PET-OMAD-S (machine-learned potential) run on zinc-blende ZnS (F-43m), at 5 GPa finished: directionally averaged linear coefficient of thermal expansion (CTE) at 300 K = 3.722 ×10⁻⁶ K⁻¹, heat-capacity-weighted average of the mode Grüneisen parameters at 300 K = 0.542, isobaric heat capacity at 300 K = 44.32 J/(mol K), absolute entropy at 298.15 K = 57.26 J/(mol K); vs expt.: ZnS (F-43m) at ambient pressure: linear thermal expansion coefficient = 6.3 10⁻⁶/K (273 K, multispectral-grade CVD), heat capacity = 46 J/(mol K) (298.15 K, evaluated table of thermochemical data); ZnS (sphalerite, F-43m) at ambient pressure: standard entropy = 57.7 J/(mol K) (298.15 K); ZnS (zincblende, F-43m) at ambient pressure: Grüneisen parameter = -0.14 (low-temperature limit, from thermal expansion)